Within r2SCAN, LaRu2As2 (I4/mmm) (spin-restricted) is found to have a bulk modulus B_0 of 110 GPa.

Within r2SCAN, TaPt2Al (P4/mmm) is found to have a bulk modulus B_0 of 233 GPa.

alpha-GeTe ((0001) plane strained biaxially by -2%) was studied in PBEsol, where its bulk modulus B_0 equals 47 GPa. In experiments on unstrained GeTe (R3m), the bulk modulus is 36.7 GPa (resonant ultrasound spectroscopy at room temperature).

GdRhAs (Pnma) was studied in r2SCAN, where its bulk modulus B_0 equals 129 GPa.

Within r2SCAN, Lu3Ru9Be2B4 (P6/mmm) is found to have a bulk modulus B_0 of 209 GPa.

ordered Ta0.5Nb0.5N (P-3m1) was studied in PBEsol, where its bulk modulus B_0 equals 353 GPa.

Within r2SCAN+rVV10, CsMnIO6 (P312) is found to have a bulk modulus B_0 of 63 GPa.

Within PBEsol, breithauptite (NiSb) is found to have a bulk modulus B_0 of 129 GPa.